| Formula | Space group | Case | Theory | Result | observed |
|---|---|---|---|---|---|
| TaNbAs2 | Imm2 | +2.4% biaxial strain in the (001) plane | PBEsol+DMFT | Sommerfeld parameter γ 0.632 mJ/(mol K²) | - |
| cubic Al₂IrRh | Fm3̄m | - | DFT (r2SCAN) | frequency of the lowest Γ-point optical mode (negative values denote imaginary frequencies) 188.8 cm^-1; average linear thermal expansion coefficient at 300 K 7.914 ppm/°C; thermodynamic Grüneisen parameter γ_th at 300 K 1.995; C_P(T = 300 K) 90.72 J/(mol K); third-law entropy at 298.15 K 103.92 J/(mol K) | - |
| rhombohedral AmCe₃O₈ | R3̄m | - | DFT (r2SCAN) | energy above the hull (EAH) 9 meV atom⁻¹; cohesive energy E_c 6.63 eV atom⁻¹; density of states at the Fermi level 0.19 per eV per atom; unrenormalized Sommerfeld coefficient γ_0 5.5 mJ/(mol K²); calculated density 8.24 g cm⁻³; formation enthalpy with spin-orbit coupling -3.588 eV atom⁻¹ | - |
| tetragonal O₅SiSr₃ | P4/ncc | - | DFT (r2SCAN) | 300 K volume 14.68 A^3/atom; density at 300 K 4.66 g cm⁻³; B_static 59 GPa; bulk modulus B at 0 K 58 GPa; bulk modulus B at 300 K 56 GPa; Cp at 300 K 177.3 J/(mol K) | volume 14.32 Å³/atom (diffraction) |
| MnFe2B4 | Immm | - | r2SCAN, harmonic, at constant volume | r²SCAN-calculated harmonic lattice heat capacity C_v at 298 K 119.0 J/(mol K) | - |
| tetragonal PdTa₂ | P4/nmm | - | PBEsol+DMFT | Sommerfeld parameter γ 6.165 mJ/(mol K²) | - |
| Mg2CrPd8 | C2/m | - | DFT (r2SCAN) | energy above the hull (EAH) 29 meV atom⁻¹; cohesive energy E_c 3.97 eV atom⁻¹; density of states at the Fermi level 0.72 per eV per atom; unrenormalized Sommerfeld coefficient γ_0 18.8 mJ/(mol K²); calculated density 9.51 g cm⁻³ | - |
| rhombohedral Co₈TaZr₃ | R3m | - | DFT (r2SCAN) | energy above the hull (EAH) 66 meV atom⁻¹; cohesive energy E_c 5.40 eV atom⁻¹; density of states at the Fermi level 0.73 per eV per atom; unrenormalized Sommerfeld coefficient γ_0 20.6 mJ/(mol K²); calculated density 9.38 g cm⁻³; formation enthalpy with spin-orbit coupling -0.166 eV atom⁻¹ | - |
| monoclinic Ce₂K₅NaO₂₄S₆ | C2/m | - | r2SCAN+U | vibrational entropy S_vib at T = 50 K 80 J/(mol K); vibrational entropy S_vib at T = 100 K 262 J/(mol K); vibrational entropy S_vib at T = 200 K 570 J/(mol K); vibrational entropy S_vib at T = 298 K 806 J/(mol K); vibrational entropy S_vib at T = 600 K 1326 J/(mol K); vibrational entropy S_vib at T = 1000 K 1767 J/(mol K) | - |
| tetragonal Li₂Pd₅U | I4/mmm | - | DFT (r2SCAN) | energy above the hull (EAH) 0.0 meV atom⁻¹; cohesive energy E_c 4.18 eV atom⁻¹; density of states at the Fermi level 0.38 per eV per atom; unrenormalized Sommerfeld coefficient γ_0 7.20 mJ/(mol K²); calculated density 10.63 g cm⁻³; formation enthalpy with spin-orbit coupling -0.552 eV atom⁻¹ | - |
| triclinic Ca₄Fe₃Mn₅O₂₄Sr₄ | P1 | - | r2SCAN+U | energy above the hull (EAH) 38 meV atom⁻¹; density of states at the Fermi level 0.07 per eV per atom; unrenormalized Sommerfeld coefficient γ_0 6.8 mJ/(mol K²); calculated density 5.11 g cm⁻³ | - |
| Au6Al2Ge | C2/m | - | DFT (r2SCAN) | energy above the hull (EAH) 72 meV atom⁻¹; cohesive energy E_c 3.67 eV atom⁻¹; density of states at the Fermi level 0.28 per eV per atom; unrenormalized Sommerfeld coefficient γ_0 5.94 mJ/(mol K²); calculated density 13.31 g cm⁻³; formation enthalpy with spin-orbit coupling -0.166 eV atom⁻¹ | - |